Simulation summary

* ScRu3C in No. 221: r²SCAN highest phonon frequency 738 cm-1, mean phonon frequency 269 cm-1, Debye temperature of the mean phonon frequency 517 K, widest phonon gap 191 cm-1, zero point energy 50.1 meV/atom, isochoric specific heat at 298 K 0.294 J/(g K)
* Sc5Hf2Zr5 in No. 2: r²SCAN resistivity times mean free path along worst axis 26.8 ×10⁻¹⁶ Ω m²
* BaCa2F in No. 227: r2SCAN+rVV10 field gradient Vzz (Ba) 0.00 ×10²¹ V/m², field gradient Vzz (Ca) -4.09 ×10²¹ V/m², field gradient's asymmetry (Ca) 0.00, quadrupole coupling size (Ca) 4.04 MHz, highest NQR line (Ca) 0.865 MHz, field gradient Vzz (F) 0.00 ×10²¹ V/m²
* Zr2Fe in No. 140: HISS volume 19 Å³/atom [measured: volume = 19.01 Å³/atom (diffraction)]